DFT results

According to rVV10, YOCl (yttrium oxide chloride) (No. 166) has a volume of 20 Å³/atom. As measured, YOCl (P4/nmm) has a volume of 16.75 Å³/atom (diffraction).
According to r2SCAN+rVV10, AgBS₂ (No. 15) has a volume of 18 Å³/atom.
At the DFT-r2SCAN level, La₂RuIn (No. 38) shows a volume of 28 Å³/atom.
According to DFT-PBEsol, Cs₂CuAgCrTe₄ (No. 8) has a volume of 30 Å³/atom.
According to r2SCAN+rVV10, C12H16CoN2O8 (Imm2) has a volume of 9 Å³/atom. When it is measured, the volume is 8.90 Å³/atom (298 K, diffraction).
According to DFT-r2SCAN, Cs₂KRhOF₅ (No. 107) has a volume of 19 Å³/atom.
According to DFT-r2SCAN, CeNi2Al5 (Immm) has a volume of 17 Å³/atom. Measurements on it find a volume of 16.70 Å³/atom (diffraction).
At the DFT-r2SCAN level, Li₃La₂Ni₂ (No. 65) shows a volume of 24 Å³/atom.